Simulation summary

Crystal	Space group	Case	Theory	Formation enthalpy [eV/atom]	measured
Nb2Cu2B	C2/m	-	DFT-r2SCAN	-0.30	-
Rb2TlS2	Cmc2_1	-	r2SCAN+rVV10	-0.94	-
RbV5Te8	C2/m	-	r2SCAN+rVV10	-0.65	-
GaSnAsO6	P-31c	-	DFT-r2SCAN	-1.69	-
C15 ZrMo2	-	-	DFT-r2SCAN	-0.14	formation enthalpy -17.4 kJ/mol, or -0.06011 eV/atom (powder, high-temperature direct synthesis calorimetry)
MgCoTe3	P2_1	-	r2SCAN+rVV10	-0.48	-
Rb13Ir26Sb26O	I4/m	no spin	r2SCAN+rVV10	-0.36	-
InY4Zn2Al	R-3m	-	PET-OMAD-S (machine-learned potential)	-0.43	-